DFT results

BeRe2O8 (space group P-3m1) | r²SCAN | shear modulus: 17 GPa | E-modulus: 44 GPa
RbK2YV2O8 (space group P-3m1) | r²SCAN | shear modulus: 30.1 GPa | E-modulus: 75.5 GPa | transverse contraction ratio: 0.25 | D$_{calc}$: 3.44 g/cm3 | bulk modulus: 49.6 GPa | A$_U$: 0.85
Li2NiSn3O8 (space group R-3m) | r2SCAN+U | shear modulus: 66 GPa | E-modulus: 165 GPa
vacancy-ordered double perovskite Rb2TeBr6 (space group Fm-3m) | r2SCAN+rVV10 | shear modulus: 8.7 GPa | E-modulus: 22.2 GPa | transverse contraction ratio: 0.28 | D$_{calc}$: 4.22 g/cm3 | bulk modulus: 16.8 GPa | A$_U$: 0.46; vs measured: bulk modulus = 15.2 GPa (by x-ray diffraction under pressure, on a powder)